DFT results

With r2SCAN+D3(BJ)-ATM, we obtain for Zr<sub>2</sub>TaNbO<sub>8</sub>F<sub>2</sub> (P2) (+2.25% (001) biaxial strain) an atomic volume of 13.6 Å^3/atom.
Calculations on Sn2SiGeS4Se4 (P-1) with r2SCAN+D3(BJ) yield an atomic volume of 23.0 Å^3/atom.
Calculations on CsHgIBr2 (P21/m) with r2SCAN+rVV10 yield an atomic volume of 37.2 Å^3/atom.
With r2SCAN, we obtain for SrRhPdSb<sub>2</sub> (P4/nmm) an atomic volume of 22.7 Å^3/atom.
Calculations on KNa<sub>6</sub>Au<sub>4</sub> (P-6m2) with r2SCAN yield an atomic volume of 26.4 Å^3/atom.
Calculations on barium cyanamide (R-3m) with HSE06 yield an atomic volume of 20.4 Å^3/atom.
With HSEsol+SOC, we obtain for KZrO3 (C2/m) an atomic volume of 14.1 Å^3/atom.
With BEEF-vdW, we obtain for Pt<sub>3</sub>Au<sub>2</sub> (R-3m) an atomic volume of 16.9 Å^3/atom.
With r2SCAN+rVV10, we obtain for Y2SnTe (I41/amd) an atomic volume of 29.6 Å^3/atom.
With PET-OMat-S (machine-learned potential), we obtain for Y<sub>4</sub>N<sub>3</sub> (R-3m) (at 8 gigapascals) an atomic volume of 16.3 Å^3/atom.
Calculations on MgBePb<sub>2</sub>P<sub>4</sub> (I-4) with MS1 yield an atomic volume of 23.6 Å^3/atom.
Calculations on Ca<sub>3</sub>PbH<sub>2</sub> (Cmcm) with r2SCAN yield an atomic volume of 22.3 Å^3/atom. Measurements on Ca3PbH2 (Cmcm) find a volume of 22.45 Å³/atom (296 K, diffraction).
Calculations on Cu3AsS3Se (Aem2) with PET-OMat-S (machine-learned potential) yield an atomic volume of 19.4 Å^3/atom.
Calculations on cesium lead bromide (I4/mcm) with PET-OMat-S (machine-learned potential) yield an atomic volume of 42.0 Å^3/atom. In experiments on CsPbBr3 (Pnma), the volume is 39.66 Å³/atom (293 K, diffraction).
Calculations on BaAg<sub>2</sub>Pb<sub>2</sub> (I4/mmm) with r2SCAN yield an atomic volume of 29.1 Å^3/atom.
With r2SCAN, we obtain for Sc3ZnN (Pm-3m) an atomic volume of 16.9 Å^3/atom.
With r2SCAN, we obtain for LiPb<sub>2</sub>RhO<sub>6</sub> (P2<sub>1</sub>/c) an atomic volume of 11.7 Å^3/atom.
Calculations on Cr<sub>2</sub>Mn (Cmcm) (+0.8% (010) biaxial strain) with MEAM (force field) yield an atomic volume of 12.3 Å^3/atom.
Calculations on ZrTiNb (P3m1) with r2SCAN yield an atomic volume of 19.6 Å^3/atom.
Calculations on BaSrMgMoO<sub>6</sub> (F-43m) with r2SCAN+D3(BJ) yield an atomic volume of 12.7 Å^3/atom.
Calculations on manganese gallium selenide (I-4) (under uniaxial strain of +1% in the [001] direction) with PBEsol yield an atomic volume of 24.3 Å^3/atom. In experiments on unstrained MnGa2Se4 (I-4), the volume is 24.76 Å³/atom (diffraction).
With r2SCAN, we obtain for HgZn<sub>3</sub>Se<sub>3</sub>Te (P3m1) an atomic volume of 25.7 Å^3/atom.
Calculations on W<sub>8</sub>CoNi (P4/m) (1:1 superlattice) with EAM (force field) yield an atomic volume of 15.3 Å^3/atom.
With r2SCAN, we obtain for ScF3 (R-3c) an atomic volume of 16.0 Å^3/atom. Experimentally, ScF3 (Pm-3m) has a volume of 16.15 Å³/atom (300 K, diffraction).